According to DFT-r2SCAN, the (0001) face of hexagonal Ir6YGe3Si [P-6m2] (top layer YIr3Si, then Ir3Ge3) has a vacuum work function of 4.49 eV.
At the r²SCAN+rVV10 level, orthorhombic YbPrSe3 [Cmcm] (at 600 K) shows a 50% thermal conductivity accumulation frequency at 100 nm grain size of 52 cm^-1 and a 90% thermal conductivity accumulation frequency at 100 nm grain size of 129 cm^-1.
At the r²SCAN+rVV10 level, the (001) face of monoclinic SnHgAg2Te2Se2 [C2] shows a surface ionization potential (semilocal DFT) of 5.05 eV and a surface semilocal EA of 4.91 eV.
According to DFT-r2SCAN, RbLaMo2O8 [P4/nnc] (at 300 K) has a 50% thermal conductivity accumulation frequency at 100 nm grain size of 59 cm^-1 and a 90% thermal conductivity accumulation frequency at 100 nm grain size of 184 cm^-1.
According to an estimate of Ce³⁺'s light (r²SCAN+U ΔSCF and a learned potential's force constants, scaled to measurement), cubic Sr4LiB3N6 [Im-3m] has a predicted energy of the 5d–4f luminescence of Ce³⁺ of 2.40 eV.
At the DFT-r2SCAN level, MnCoPtAl [F-43m] shows a density of electronic states g(E) within roughly 0.4 eV on either side of the Fermi level of 0.228 states/eV per atom, a spin polarization near the Fermi level of 65.18 % and a max. atomic spin moment m_s of 3.585 μ_B.
According to PBEsol+SOC, tetragonal Co6PtMo [P4/mmm] has a density of electronic states g(E) within roughly 0.2 eV on either side of the Fermi level of 1.131 states/eV per atom, a max. atomic spin moment m_s of 1.348 μ_B and a maximum absolute local orbital moment of 0.065 μ_B.
According to DFT-r2SCAN, a Ru3La electrode on a-Al2O3 (remark: a learned potential made the glass) has a Φ_m of the separated electrode of 2.535 eV and a work of adhesion W_ad for rigid separation of 2.053 J/m^2.
At the r²SCAN+U level, triclinic FeAgLaCaO6 [P1] shows a ΔE to next VB (same spin) of 0.14 eV.
At the r²SCAN with spin–orbit coupling level, rhombohedral CuYS2 [R-3m] shows a r²SCAN bandgap including SOC of 2.01 eV.
At the r²SCAN+D3(BJ) level, C17H15AsO4 [P1] (remark: doubtful) shows a conduction-band effective mass of 3.16 m_0.
According to r²SCAN+rVV10, triclinic NaAu(CN3S2)2·3H2O [P-1] has an electron effective mass along [100] of 1.2 m_0 and an electron effective mass at 8° from the normal to the ac plane of 26 m_0.